Computed values

Task: estimate the r²SCAN+U result for SrV7O12 (space group C2/m).
Answer: first-neighbor distance r(V–O) 1.94 Å and first-neighbor distance r(Sr–O) 2.67 Å

Task: estimate the DFT (r2SCAN) result for Mg4AuIn2 (space group I4/mmm).
Answer: avg. Bader charge (Mg) 1.48 e, avg. Bader charge (Au) -3.31 e and avg. Bader charge (In) -1.31 e

Task: estimate the r²SCAN with spin–orbit coupling result for LaCuW2O8 (space group P-1) (remark: The undoped crystal's own electrons and holes change the coefficient by 10 μV/K or more up to 10¹⁸ per cm³ at 900 K, and the second set's often at heavier doping and lower temperature too. Those values hang on the gap, and on giving electrons and holes the same relaxation time. r2SCAN usually makes a gap too narrow. HSE06 gives these bands a gap of 2.63 eV).
Answer: Seebeck coefficient S (undoped, DOS scattering, 900 K) -735 μV/K

Q: What does DFT (r2SCAN) give for Ca3In2Ga (space group P-3m1)?
A: The rigidity modulus is 24.3 GPa, the Young's modulus is 60.4 GPa, the ν is 0.24, the mass density is 4.31 g/cm3, the bulk modulus B is 39.3 GPa and the universal anisotropy is 2.4.

Task: estimate the r²SCAN+rVV10 result for ScHBr2 (space group P63/mmc).
Answer: 3d orbital population per Sc atom (occupied states) 1.7, 1s orbital population per H atom (occupied states) 1.2, band center ε_1s − E_VBM of occupied H states -3.17 eV, 4p orbital population per Br atom (occupied states) 5.3 and band center ε_4p − E_VBM of occupied Br states -2.62 eV

Task: estimate the DFT (r2SCAN) result for Li2CuPdCl6 (space group P1).
Answer: first-neighbor distance r(Cu–Cl) 2.23 Å, first-neighbor distance r(Pd–Cl) 2.31 Å and first-neighbor distance r(Li–Cl) 2.41 Å

In experiments on GeTe (R3m), the longitudinal speed of sound is 2.98 km/s (polycrystal, 300 K, resonant ultrasound), the transverse speed of sound is 1.8 km/s (polycrystal, resonant ultrasound spectroscopy), the mean speed of sound is 2.19 km/s (polycrystal, 295 K, ultrasonic pulse-echo) and the Debye temperature is 166 K (calorimetric, from liquid-helium-range heat capacity).
Q: What does r²SCAN+rVV10 give for alpha-GeTe?
A: The B/G ratio is 1.29, the longitudinal sound velocity is 3.50 km/s, the S-wave velocity V_S is 2.16 km/s, the average sound speed v_avg is 2.39 km/s, the Debye characteristic temperature is 236 K and the minimum phonon thermal conductivity is 0.48 W/m·K.

Task: estimate the DFT (r2SCAN) result for V_La^{0} (site 1 of 3) in Ca3La5 (space group P4/mmm) (periodic cell with 32 atoms).
Answer: average DOS within approximately ±0.4 eV of the Fermi level 1.350 states/eV per atom

Task: estimate the DFT (r2SCAN) result for TiRh6Ir (space group Fm-3m).
Answer: 400–700 nm absorption cross section per volume of a sphere in water in the small-particle limit 7.7 μm²/μm³ and 700–1350 nm absorption cross section per volume of a sphere in water in the small-particle limit 2.0 μm²/μm³

Task: estimate the r²SCAN+U result for Ba4NiO6 (space group R-3c).
Answer: electron band mass 5.10 m_0

Task: estimate the DFT (r2SCAN) result for AgIrCl2F4 (space group C2/m).
Answer: Ag-projected mean phonon frequency 80 cm^-1, Ir-projected mean phonon frequency 174 cm^-1, Cl-projected mean phonon frequency 209 cm^-1 and F-projected mean phonon frequency 304 cm^-1

Task: estimate the r²SCAN with HSE06 band edges result for interstitial O in Al2Ge2O7 (space group C2/c).
Answer: (-1/-2) double acceptor level above the valence band 2.85 eV and (-1/-2) double acceptor level below the conduction band 2.77 eV